First-principles data

orthorhombic perovskite CeBaO3 [#62]
functional: HSE06
cell volume per atom: 16.9 A^3/atom
observed: volume = 17.02 Å³/atom (298 K, diffraction)

Ru6VTa5 [#71]
functional: r²SCAN
cell volume per atom: 15.5 A^3/atom

Ti2ZnTe4 [#12]
functional: N12
cell volume per atom: 23.0 A^3/atom

SnCu4As10 [#160]
functional: PBEsol
cell volume per atom: 21.2 A^3/atom

SrLa4Cr5O15 [C2/m]
functional: r2SCAN+U
cell volume per atom: 11.6 A^3/atom

Ge5Si8C [#160], (0001) plane strained biaxially by -1%
functional: GFN1-xTB (tight binding)
cell volume per atom: 20.8 A^3/atom

BaAuGe3 [I4mm]
functional: PBEsol
cell volume per atom: 22.1 A^3/atom

C16H12 [#14]
functional: r2SCAN+rVV10
cell volume per atom: 9.3 A^3/atom
observed: volume = 10.05 Å³/atom (293 K, diffraction)

Mg2BiSbO6 [R-3]
functional: HISS
cell volume per atom: 12.3 A^3/atom

NbZr5C2As2 [#38]
functional: r²SCAN
cell volume per atom: 16.9 A^3/atom

AlCoIrHf [#216]
functional: PBEsol
cell volume per atom: 14.5 A^3/atom

Yb4OCl6 [#186]
functional: r²SCAN
cell volume per atom: 22.0 A^3/atom
observed: volume = 22.70 Å³/atom (diffraction)

Zn2HgCdSe4 [#6]
functional: WC
cell volume per atom: 25.2 A^3/atom

Al3As2Sb [I-4m2], at 6 GPa
functional: LDA
cell volume per atom: 22.5 A^3/atom

TiGeO4 [#65]
functional: r2SCAN+rVV10
cell volume per atom: 9.8 A^3/atom

CdHf [#129]
functional: r²SCAN
cell volume per atom: 21.3 A^3/atom

LuY3S6 [P21/m]
functional: r2SCAN+rVV10
cell volume per atom: 21.1 A^3/atom

Pd3RhCa2Sb4 [#115]
functional: r²SCAN
cell volume per atom: 22.4 A^3/atom

Rh2CoNaO5 [#63]
functional: r2SCAN+U
cell volume per atom: 10.6 A^3/atom

OF2 [Aea2]
functional: HSEsol
cell volume per atom: 20.5 A^3/atom

SbF5 [C2/c]
functional: r2SCAN+rVV10
cell volume per atom: 13.8 A^3/atom

Fe2Cu2Ge4O13 [#11]
functional: r2SCAN+U
cell volume per atom: 12.0 A^3/atom
observed: volume = 11.75 Å³/atom (170 K, diffraction)

ZnCu3Ni12 [#123]
functional: r²SCAN
cell volume per atom: 10.8 A^3/atom

AuFeO4 [#109]
functional: r2SCAN+U
cell volume per atom: 10.9 A^3/atom